DFT results

DyMg₃ (Fm3̄m, no. 225) was studied in r2SCAN, at 300 K with vibrations, where its phonon-corrected volume V at 300 K from the r2SCAN meta-GGA equals 24.63 Å3/atom. As measured, it has a volume of 24.27 Å³/atom (diffraction).